First-principles data

When PaCsSe3 (Pm-3m, no. 221) (element: Cs) is calculated with r2SCAN+rVV10, harmonic, at constant volume, the harmonic heat capacity at 298 K by r2SCAN is 121.5 J/(mol K).
When RbPaO3 (Pm-3m) is calculated with PBEsol, quasi-harmonic to first order, at constant pressure, the heat capacity at constant pressure at 300 K by PBEsol is 110.0 J/(mol K).
When antifluorite Mg2Ge is calculated with PBEsol, the mean linear thermal expansion coefficient at 300 K is 15.35 10⁻⁶/K, the mean Grüneisen parameter at 300 K is 1.372, the heat capacity at constant pressure at 300 K is 70.65 J/(mol K) and the entropy at 298.15 K is 89.04 J/(mol K). In experiments on it, the linear thermal expansion coefficient is 15 10⁻⁶/K (300 K, quoted from Chung et al.), the Grüneisen parameter is 1.46 (polycrystal, 295 K, macroscopic value from thermal expansion and calorimetry), the heat capacity is 16.62 cal/(mol K) (298 K) and the standard entropy is 20.67 cal/(mol K) (298 K).
We ran PET-OMAD-S (machine-learned potential) on Ga4As3Sb (I-42m) and found that its lowest optical phonon at the zone centre (negative if imaginary) is 71.68 cm⁻¹, its mean linear thermal expansion coefficient at 300 K is 5.952 10⁻⁶/K, its mean Grüneisen parameter at 300 K is 0.657, its heat capacity at constant pressure at 300 K is 188.32 J/(mol K) and its entropy at 298.15 K is 278.40 J/(mol K).
We ran PBEsol on NiCo3Si8 (Pm-3m, no. 221) and found that its mean linear thermal expansion coefficient at 300 K is 8.149 10⁻⁶/K, its mean Grüneisen parameter at 300 K is 1.655, its heat capacity at constant pressure at 300 K is 257.4 J/(mol K) and its entropy at 298.15 K is 240.0 J/(mol K).
When In4Pd4Li3 (Pm, no. 6) is calculated with PBEsol, quasi-harmonic to first order, at constant pressure, the heat capacity at constant pressure at 300 K by PBEsol is 265 J/(mol K).
When CuKS2 (Cmcm, no. 63) (element: Cu) is calculated with harmonic phonons in HSE06 (as a correction to r2SCAN's), the ratio of the lowest phonon gap's upper edge to its lower (1 if there is no gap) by HSE06 is 1.34, the zero-point energy by HSE06 is 34.6 meV per atom, the vibrational entropy at 298 K by HSE06 is 141.2 J/(mol K), the harmonic heat capacity at 298 K by HSE06 is 91.2 J/(mol K), the mean frequency of Cu's vibrations by HSE06 is 208 cm⁻¹ and the mean force constant of Cu by HSE06 is 237 N/m.
When SnCa (Cmcm, no. 63) (temperature: 300) is calculated with PET-MAD, anharmonic (SCPH), at 300 K, on a structure that the potential relaxed and DFT didn't, the volume at 300 K by SCPH in a learned potential is 30.79 Å³ per atom and the vibrational entropy at 300 K by SCPH in a learned potential is 79.8 J/(mol K). Experimentally, it has a standard entropy of 70.7 J/(mol K) (298 K).
We ran harmonic phonons (r2SCAN+U, with PBEsol+U's Born charges) on CoCuLi2O4 (P2/m, no. 10) and found that its ratio of the lowest phonon gap's upper edge to its lower (1 if there is no gap) by r2SCAN+U is 1, its zero-point energy by r2SCAN+U is 73.6 meV per atom, its vibrational entropy at 298 K by r2SCAN+U is 114.4 J/(mol K) and its harmonic heat capacity at 298 K by r2SCAN+U is 146.4 J/(mol K).
We ran PBEsol+DMFT at 600 K with a fixed double counting, paramagnetic on beta1-V2H and found that its paramagnet's gap by DMFT is 0.0 eV, its mass enhancement by DMFT is 1.3, its electronic heat capacity coefficient γ by DMFT, per formula unit is 6.7 mJ/(mol K²), its largest instantaneous local moment along one axis by DMFT is 1.86 μB and its paramagnet's largest lasting local moment along one axis by DMFT is 0.2 μB. In the lab, VH0.5 (alloy) shows a band gap of 0 eV (a metal, no gap) and a Sommerfeld coefficient of 4.54 mJ/(mol K²).
We ran a learned potential, harmonic, at constant volume, on a structure that the potential relaxed and DFT didn't on Na2CuSn14As2 (F-43m) (element: Na) and found that its harmonic heat capacity at 298 K by a learned potential is 458 J/(mol K).
We ran a learned potential, harmonic, at constant volume, on a structure that the potential relaxed and DFT didn't on ReGdLiH6 (F-43m, no. 216) (element: H) and found that its harmonic heat capacity at 298 K by a learned potential is 125.1 J/(mol K).
When NiLi2O2 (P-3m1, no. 164) is calculated with harmonic phonons (r2SCAN, with PBE+U's Born charges), the vibrational entropy at 298 K by r2SCAN is 72.5 J/(mol K), the lowest phonon among the waves that double the cell (negative if imaginary) by r2SCAN is 117 cm⁻¹, the highest phonon at Γ without the LO shift by r2SCAN is 591 cm⁻¹, the mean phonon frequency by r2SCAN is 406 cm⁻¹, the zero-point energy by r2SCAN is 75.6 meV per atom and the most imaginary phonon (negative, or 0 if there is none) by r2SCAN is 0 cm⁻¹.
We ran PBEsol, quasi-harmonic to first order, at constant pressure, with the electrons' part, if any on Ga3Pd5 (Cmmm, no. 65) and found that its heat capacity at constant pressure at 300 K by PBEsol is 199.2 J/(mol K).
When NaCl-type BaO (at 1.5 GPa) is calculated with PBEsol, the mean linear thermal expansion coefficient at 300 K is 12.44 10⁻⁶/K, the mean Grüneisen parameter at 300 K is 1.653, the heat capacity at constant pressure at 300 K is 47.84 J/(mol K) and the entropy at 298.15 K is 72.18 J/(mol K). Experiment gives BaO (Fm-3m) at ambient pressure a heat capacity of 47.3 J/(mol K) (298.15 K) and a standard entropy of 70.29 J/(mol K) (298 K). Experiment gives BaO (NaCl type, Fm-3m) a linear thermal expansion coefficient of 12.8 10⁻⁶/K (mean coefficient on heating, labelled alpha-1000). Experiment gives BaO (rock salt, Fm-3m) at ambient pressure a Grüneisen parameter of 1.631 (298 K).
When ordered YSe0.75S0.25 (Pm-3m, no. 221) is calculated with PET-OMAD-S (machine-learned potential), the mean linear thermal expansion coefficient at 300 K is 18.54 10⁻⁶/K, the mean Grüneisen parameter at 300 K is 2.636, the heat capacity at constant pressure at 300 K is 49.34 J/(mol K) and the entropy at 298.15 K is 69.02 J/(mol K).
When ordered Cd0.5Zn0.5S (P-4m2, no. 115) is calculated with PET-OMAD-S (machine-learned potential), the lowest optical phonon at the zone centre (negative if imaginary) is 69.72 cm⁻¹, the mean linear thermal expansion coefficient at 300 K is 4.982 10⁻⁶/K, the mean Grüneisen parameter at 300 K is 0.578, the heat capacity at constant pressure at 300 K is 45.86 J/(mol K) and the entropy at 298.15 K is 65.78 J/(mol K).
When thiospinel Ti2MgS4 (double counting: fixed, kelvin: 600) is calculated with PBEsol+DMFT at 600 K with a fixed double counting, the magnetic ions' share of the states at the poorer edge of the gap by DMFT, taken as 0 if there is no gap or a wide band sets it is 0.0 % and the electronic heat capacity coefficient by DMFT is 35.7 mJ/(mol K²).
We ran r2SCAN, harmonic on Heusler PbPd2Ho and found that its ratio of the lowest phonon gap's upper edge to its lower (1 if there is no gap) by r2SCAN is 1, its zero-point energy by r2SCAN is 15.2 meV per atom and its vibrational entropy at 298 K by r2SCAN is 202.8 J/(mol K).
We ran PBEsol on L12 Al3Sc (at 5 GPa) and found that its lowest optical phonon at the zone centre (negative if imaginary) is 261.5 cm⁻¹, its mean linear thermal expansion coefficient at 300 K is 9.965 10⁻⁶/K, its mean Grüneisen parameter at 300 K is 1.470, its heat capacity at constant pressure at 300 K is 89.00 J/(mol K) and its entropy at 298.15 K is 86.96 J/(mol K). Experiment gives Al3Sc (Pm-3m) at ambient pressure a linear thermal expansion coefficient of 16 10⁻⁶/K (polycrystal, 298 to 1173 K, push-rod dilatometry).
When B3Sb2As (Imm2, no. 44) is calculated with PET-OMAD-S (machine-learned potential), the mean linear thermal expansion coefficient at 300 K is 4.376 10⁻⁶/K, the mean Grüneisen parameter at 300 K is 0.758, the heat capacity at constant pressure at 300 K is 111.06 J/(mol K) and the entropy at 298.15 K is 120.54 J/(mol K).
When BaCuVSe4 (I-4) (element: Ba) is calculated with a learned potential, harmonic, at constant volume, on a structure that the potential relaxed and DFT didn't, the harmonic heat capacity at 298 K by a learned potential is 163.8 J/(mol K).
When Tl4OHCl3 (P1, no. 1) is calculated with r2SCAN, harmonic, at constant volume, the harmonic heat capacity at 298 K by r2SCAN is 204.3 J/(mol K).
When CoRuSi2 (P4/mmm, no. 123) is calculated with PBEsol, the lowest optical phonon at the zone centre (negative if imaginary) is 133.3 cm⁻¹, the mean linear thermal expansion coefficient at 300 K is 10.53 10⁻⁶/K, the thermal expansion coefficient across the c axis at 300 K is 13.94 10⁻⁶/K, the mean Grüneisen parameter at 300 K is 2.472, the heat capacity at constant pressure at 300 K is 92.04 J/(mol K) and the entropy at 298.15 K is 102.80 J/(mol K).